{"compound": "Sn2Nb2O7", "space_group": "Fd-3m", "system": "119Sn Mössbauer spectrum", "method": "r2SCAN", "tin isomer shift referenced to SnO2 or CaSnO3 [mm/s]": 4.23, "Sn quadrupole splitting [mm/s]": 2.01, "EFG tensor eigenvalue Vzz for Sn [×10²¹ V/m²]": -24.2, "EFG asymmetry (Sn)": 0.00}
{"compound": "BaLaAgSe2S", "space_group": "Cmcm", "system": "sulfur vacancy defect", "method": "r²SCAN+rVV10 with HSE06 band edges", "remark": "further charges may be stable", "emission linewidth at room temperature for electron capture by the +2 charge state [eV]": 0.35}
{"compound": "Cd2Zn2Te3Se", "space_group": "C2", "method": "r²SCAN + SOC", "Seebeck coefficient along the most conductive principal axis at 600 K without doping [μV K⁻¹]": -592, "Seebeck coefficient along the most conductive principal axis at 900 K without doping [μV K⁻¹]": -401, "intrinsic thermopower along the second most conductive direction at 600 K [μV K⁻¹]": -674, "intrinsic thermopower along the second most conductive direction at 900 K [μV K⁻¹]": -439, "Seebeck coefficient S of the undoped material at 600 K along the principal axis of lowest conductivity [μV K⁻¹]": -735, "Seebeck coefficient S of the undoped material at 900 K along the principal axis of lowest conductivity [μV K⁻¹]": -470}
{"compound": "TmRh3C", "space_group": "Pm-3m", "method": "HSE06", "σ/τ at zero doping and T = 300 K [×10¹⁸ per Ω m s]": 70, "σ/τ at zero doping and T = 600 K [×10¹⁸ per Ω m s]": 73, "σ/τ at zero doping and T = 900 K [×10¹⁸ per Ω m s]": 79}
{"compound": "ScCo6Ge4Si2", "space_group": "P6/mmm", "method": "r2SCAN", "remark": "metallic, and in good metals electrons carry most of the heat", "Pugh ratio (K/G)": 1.58, "longitudinal speed of sound [km s⁻¹]": 6.77, "transverse wave speed cT [km s⁻¹]": 3.97, "mean sound speed [km s⁻¹]": 4.40, "Debye temperature (ΘD) [K]": 565, "minimum lattice thermal conductivity [W/mK]": 1.5}
{"compound": "CsHg3Cl7", "space_group": "C2/m", "method": "HSE06", "computed direct gap Eg^dir [eV]": 3.56, "computed SOC-corrected band gap [eV]": 3.45, "computed SOC-corrected minimum direct gap [eV]": 3.55}
{"compound": "beta-Ga2O3", "space_group": "C2/m", "system": "complex of carbon replacing oxygen and indium replacing gallium", "method": "HSE06", "remark": "the host may rearrange around C_O–In_Ga(+2); the host may rearrange around C_O(+2)", "complex binding energy (C_O⁺² + In_Ga⁰ → (C_O-In_Ga)⁺², positive means attraction) [eV]": -0.09}
{"compound": "Sc2Se3", "space_group": "Fddd", "system": "nitrogen replacing selenium, Wyckoff position 16e (0.37, 0.12, 0.12), at the chemical potential limit most favorable to the defect", "method": "r²SCAN with HSE06 band edges", "formation energy ΔEf with the Fermi level at the center of the bandgap [eV]": 1.47}
{"compound": "ZnC4H4Se3S", "space_group": "P1", "method": "PBEsol", "enthalpy of formation [eV/atom]": 0.05}
{"compound": "CsHf2Br9", "space_group": "P2/c", "method": "r²SCAN+rVV10", "second-order elastic constant C11 [GPa]": 23.0, "second-order elastic constant C12 [GPa]": 6.8, "second-order elastic constant C13 [GPa]": 11.3, "second-order elastic constant C22 [GPa]": 22.7, "second-order elastic constant C23 [GPa]": 6.9, "second-order elastic constant C33 [GPa]": 26.4}
{"compound": "RbK2LuV2O8", "space_group": "P-3m1", "method": "r2SCAN", "Rb 4p electron count per atom (filled states)": 6.0, "Rb 4p-band center vs. VBM (occupied states) [eV]": -8.48, "K 3p electron count per atom (filled states)": 6.0, "K 3p-band center vs. VBM (occupied states) [eV]": -11.42, "Lu 5d electron count per atom (filled states)": 1.2, "Lu 5d-band center vs. VBM (occupied states) [eV]": -2.57}
{"compound": "AsBr5Cl6", "space_group": "P-1", "method": "r²SCAN+rVV10", "me* [mₑ]": 1.70}
{"compound": "Pb2FeWO6", "space_group": "Fm-3m", "system": "at the lattice parameters of Ba2FeWO6", "method": "PBEsol", "lowest q = 0 optical phonon frequency ν_opt (minus sign if imaginary) [cm-1]": -121.3}
{"compound": "Au2PdIn", "space_group": "P4/mmm", "method": "r2SCAN", "DOS(EF) (with SOC) [per eV per atom]": 0.44}
{"compound": "TlSc4S3", "space_group": "P63/mmc", "method": "r2SCAN", "enthalpy of formation [eV/atom]": -1.69}
{"compound": "Pt(110)/single-layer ZrS2 junction", "method": "r²SCAN+rVV10", "remark": "the sheet didn't stay whole", "unrelaxed work of adhesion [J/m^2]": 1.922, "interfacial spacing [angstrom]": 1.98, "WF of the contact [eV]": 5.401}
{"compound": "auricupride (Cu3Au)", "method": "LAK", "second-order elastic constant C33 [GPa]": 165, "second-order elastic constant C44 [GPa]": 64.1, "second-order elastic constant C66 [GPa]": 64.1, "experiment": "C44 = 66.3 GPa (fcc, single crystal, ordered)"}
{"compound": "Sm3GaC", "space_group": "Pm-3m", "method": "r²SCAN + SOC", "remark": "The undoped crystal's own electrons and holes change the coefficient by 10 μV/K or more up to 10²⁰ per cm³ at 300 K, up to 10²¹ at 600 K and up to 10²¹ at 900 K, and the second set's often at heavier doping and lower temperature too. Those values hang on the overlap, and on giving electrons and holes the same relaxation time. r2SCAN can close a real gap", "S_undoped(300 K) with DOS scattering [μV K⁻¹]": -11, "S_undoped(600 K) with DOS scattering [μV K⁻¹]": -13, "S_undoped(900 K) with DOS scattering [μV K⁻¹]": -22}
{"compound": "Sc6InAs2Te3", "space_group": "C2/m", "method": "r2SCAN", "unscreened intraband plasma energy [eV]": 2.66, "unscreened plasma energy (minimum over polarisation directions) [eV]": 2.13, "energy of the lowest plasmon mode [eV]": 16.30, "solar absorptance of an opaque sample [%]": 58, "luminous transmittance of a 10 nm thick film [%]": 44, "width of the hyperbolic frequency range [eV]": 0.00}
{"compound": "V6MoCr", "space_group": "Cmmm", "method": "r²SCAN + SOC", "orbital moment per Mo atom (M ∥ a) [μB]": -0.003, "Mo orbital moment for magnetization along the b axis [μB]": -0.003}
{"compound": "chalcopyrite CuInTe2", "method": "r²SCAN+rVV10", "mass per unit volume [g/cm^3]": 6.04, "energy relative to the most stable decomposition products [meV atom⁻¹]": -27, "E_coh per atom [eV/atom]": 3.28, "experiment": "density = 6.1 g/cm³ (chalcopyrite), cohesive energy = 2.78 eV per atom (heat of atomization)"}
{"compound": "Mn3W3Si2", "space_group": "R32", "method": "PBEsol", "bulk modulus K [GPa]": 285}
{"compound": "La2NiZn5", "space_group": "Cmcm", "method": "r2SCAN", "real part of the relative permittivity at 633 nm": -8.2, "imaginary permittivity ε″ at 633 nm": 17}
{"compound": "ThCu2P2", "space_group": "P-3m1", "method": "r²SCAN+rVV10", "magnetic moment [Bohr magnetons per atom]": 0.00}
{"compound": "C", "space_group": "Immm", "method": "HSE06+D3", "V/N [Å³ per atom]": 10.3, "experiment": "volume = 10.30 Å³/atom (diffraction)"}
{"compound": "PbCd3Zn2Se6", "space_group": "Cm", "method": "r²SCAN+SOC", "V/N [Å³ per atom]": 27.1}
{"compound": "ZnCN2", "space_group": "I-42d", "system": "zinc vacancy diffusion, ion charge: 2, path: the easiest", "method": "r²SCAN on a learned potential's paths", "migration energy barrier [eV]": 0.66}
{"compound": "Sc3SiTe2", "space_group": "C2/m", "method": "Eliashberg theory (on r²SCAN's linear response, with PBEsol's spin-orbit correction)", "Sommerfeld coefficient γ (r2SCAN, SOC-corrected where applicable) [mJ/(mol K²)]": 7.46, "superconducting transition temperature from anisotropic Eliashberg theory in r2SCAN, including any correction for spin-orbit coupling [K]": 0.0, "λep (r2SCAN, with any SOC correction)": 0.20, "r2SCAN superconducting transition temperature from isotropic Eliashberg theory including any spin-orbit correction [K]": 0.0, "λ⟨ω²⟩ [meV²]": 109, "logarithmic average phonon frequency ω_log in r2SCAN, including any spin-orbit correction [meV]": 19.0}
{"compound": "Zn2PN3", "space_group": "Cmc21", "system": "+2% biaxial strain in the (010) plane", "method": "r2SCAN", "lowest q = 0 optical phonon frequency ν_opt (minus sign if imaginary) [cm-1]": 129.0, "orientationally averaged electronic relative permittivity εr,∞": 5.082, "long-wavelength index of refraction (isotropic average)": 2.254}
{"compound": "Ba2InSe4", "space_group": "P21/m", "method": "r²SCAN+rVV10", "enthalpy of formation [eV/atom]": -1.62}
{"compound": "CsTl2MnCl5", "space_group": "I4/mcm", "method": "r²SCAN+U+rVV10", "Cl c-axis RMS displacement at 298 K [angstrom]": 0.164, "rms thermal displacement of Cl atoms normal to the c axis at 298 K [angstrom]": 0.170}
{"compound": "monoclinic ZrO2", "space_group": "P21/c", "system": "Sc on Zr's site next to Si on Zr's site", "method": "HSE06", "remark": "the host may rearrange around Sc_Zr–Si_Zr(+1)", "ε(+1/0) − Ev [eV]": 0.50, "Ec − ε(+1/0) [eV]": 4.70}